Q: What does r²SCANh give for orthorhombic LaScS₃ [No. 62]?
A: The total magnetic moment per atom is 0.00 μB/atom.

Task: estimate the DFT (r2SCAN) result for rhombohedral Fe₂CrVO₆ [No. 148].
Answer: computed bandgap energy 0.11 eV

Task: estimate the r²SCAN+rVV10, harmonic result for monoclinic CoO(OH)·H₂O [No. 8].
Answer: lowest optical phonon frequency ω_opt(Γ) in r2SCAN (< 0 if imaginary) -80 cm⁻¹, largest vibrational wavenumber at the Brillouin-zone centre (r2SCAN, LO shift omitted) 3626 cm⁻¹, minimum r2SCAN phonon frequency at cell-doubling zone-boundary points (negative if imaginary) -399 cm⁻¹, r2SCAN most negative phonon frequency (0 if no imaginary modes) -399 cm⁻¹ and highest frequency in the r²SCAN phonon dispersion 3712 cm⁻¹

Q: What does HSE (25% exact exchange in Si, 33% in Ge) defect energies with mass action give for gallium-doped germanium grown at 850 °C with a dopant concentration of 10^20.03 cm⁻³?
A: The decimal logarithm of the hole number density per cubic centimetre is 20.03, the log10 of the solid solubility limit in atoms/cm³ is 20.68 and the supersaturation expressed as a chemical potential difference is -0.453 eV.

Q: What does r²SCAN+rVV10 give for tetragonal Ho₂CdSb₄ [No. 115]?
A: The formation energy from the elements is -0.74 eV atom⁻¹.

Task: estimate the DFT (PBEsol) result for chalcopyrite-type LiPN₂ (uniaxial strain ε = -1% along [100]).
Answer: c-axis lattice parameter 7.306 Å, density ρ 2.960 g/cm^3, average nearest-neighbor distance 1.749 Å, shortest Li–neighbor distance in the first coordination shell 2.070 Å, longest center-to-vertex distance in the Li coordination polyhedron 2.070 Å and mean ε_trans 0.239 %
In the lab, unstrained LiPN2 (I-42d) shows a = 4.575, c = 7.118 Å.

Task: estimate the DFT (r2SCAN) result for trigonal HfNbCN [No. 156].
Answer: bulk modulus B_0 284 GPa

Task: estimate the r²SCAN with the coupling to phonons result for tetragonal CaRu₂Si₂ [No. 139].
Answer: electronic specific heat coefficient γ calculated with r2SCAN 3.84 mJ/(mol K²)

Task: estimate the DFT (r2SCAN) result for W2MoTc [Fm-3m].
Answer: total magnetic moment per atom 0.00 μB/atom

Task: estimate the DFT (LDA) result for C15 SrIr₂ ((001) plane strained biaxially by +3%).
Answer: DOS near E_F (about ±0.2 eV) 1.126 states/eV per atom

Q: What does DFT (r2SCAN) give for orthorhombic Ba₂GaBi [No. 38]?
A: The density ρ is 5.94 g/cm^3, the ΔE vs. competing phases is 166 meV per atom, the cohesion energy is 3.09 eV atom⁻¹ and the N(E_F) is 0.41 per eV per atom.

Task: estimate the DFT (LDA) result for cubic Ca₃YTe₄ [No. 221].
Answer: average volume per atom 28.9 Å^3/atom

Q: What does PBEsol with the coupling to phonons give for LaPtSn [P-62m]?
A: The electronic specific heat coefficient γ is 2.17 mJ/(mol K²).

Task: estimate the AM05 result for B3 beryllium selenide (-2.25% biaxial strain parallel to (001), zero out-of-plane strain).
Answer: hole eff. mass (directional harmonic avg.) 0.347 m₀

Q: What does PET-MAD-S 1.6 (machine-learned potential) give for A7 antimony ((101̄0) plane strained biaxially by -2.25%)?
A: The average volume per atom is 30.8 Å^3/atom.
Measurements on unstrained Sb (R-3m) find a volume of 30.21 Å³/atom (299 K, diffraction).

Q: What does r²SCAN+rVV10 give for Bi3Se4Br [P21/m]?
A: The total magnetic moment per atom is 0.00 μB/atom.

Q: What does hybrid DFT (HSE06) give for cubic CdSe (cadmium selenide) [No. 225]?
A: The computed bandgap energy is 0.35 eV.
As measured, CdSe (P63mc) has a band gap of 1.7 eV (300 K).

Task: estimate the WC result for the (11-20) surface of LaAuGe [P63mc] (6.7 Å film) (remark: doubtful: it includes the strain energy of another functional's geometry).
Answer: surface formation energy 1.40 J/m2

Task: estimate the r²SCAN, for the best-conducting or the mean polarisation result for ZrRhSi [Pnma].
Answer: ħω_p of the lowest plasmon (most conductive polarisation or polarisation average) 19.55 eV

Q: What does hybrid DFT (HSE06) give for tetragonal Ba₂PtH₆ [No. 139]?
A: The computed bandgap energy is 2.07 eV.

Q: What does hybrid DFT (HSE06) give for calcite-type aluminum orthoborate?
A: The computed bandgap energy is 7.97 eV.

Task: estimate the r²SCAN+rVV10 result for tetragonal CsHf₃H₄Te₂ [No. 123].
Answer: density ρ 9.00 g/cm^3, cohesion energy 4.11 eV atom⁻¹ and N(E_F) 0.37 per eV per atom

Task: estimate the PET-OMat-S (machine-learned potential) result for tetragonal InAl₂NAs₂ [No. 119] ((001) plane strained biaxially by -1%).
Answer: strain energy 1.290 meV per atom and average in-plane normal stress (+ tensile, − compressive) -1.053 GPa

Q: What does DFT (LDA) give for orthorhombic CaAg [No. 63] ((001) plane strained biaxially by +0.5%)?
A: The DOS near E_F (about ±0.2 eV) is 0.573 states/eV per atom and the average Fermi velocity is 5.579 10⁵ m/s.

Q: What does hybrid DFT (HSE06) give for trigonal InSc₂N₃ [No. 156]?
A: The computed bandgap energy is 2.73 eV.

Task: estimate the DFT (PBE) result for cubic Ca₃Pb [No. 221].
Answer: total magnetic moment per atom 0.00 μB/atom

Task: estimate the r²SCAN+rVV10 result for K2TaVN4 [C2221] (no spin).
Answer: formation energy from the elements -1.04 eV atom⁻¹

Task: estimate the PBEsol+DMFT at 600 K, paramagnetic result for rhombohedral Li₄Ni₃ScO₈ [No. 166] (double counting: following, kelvin: 600).
Answer: PM-state E_gap (DMFT) 0.0 eV, m*/m_band (DMFT) 3.3, γ_DMFT per f.u. 113.1 mJ/(mol K²), largest PM-state long-lived site magnetic moment along one axis calculated with DMFT 1.0 μ_B and maximum DMFT instantaneous local moment √⟨m_z²⟩ 1.40 μ_B

Task: estimate the GFN1-xTB (tight binding) result for monoclinic GeSi₅N₈ [No. 6] (-3.6% biaxial strain parallel to (001), zero out-of-plane strain).
Answer: hole eff. mass (directional harmonic avg.) 1.975 m₀, strain energy 42.91 meV per atom and average in-plane normal stress (+ tensile, − compressive) -17.66 GPa

Q: What does DFT (r2SCAN) give for hexagonal Pt₂GaSb [No. 187]?
A: The density ρ is 12.80 g/cm^3, the ΔE vs. competing phases is 42 meV per atom, the cohesion energy is 4.74 eV atom⁻¹ and the N(E_F) is 0.36 per eV per atom.

Q: What does DFT (r2SCAN) give for orthorhombic AcGaSi [No. 51]?
A: The density ρ is 7.34 g/cm^3, the cohesion energy is 4.39 eV atom⁻¹ and the N(E_F) is 0.279 per eV per atom.

Task: estimate the DFT (r2SCAN) result for tetragonal Cs₂YCuSb₂ [No. 115].
Answer: density ρ 4.99 g/cm^3, ΔE vs. competing phases 89 meV per atom and cohesion energy 3.08 eV atom⁻¹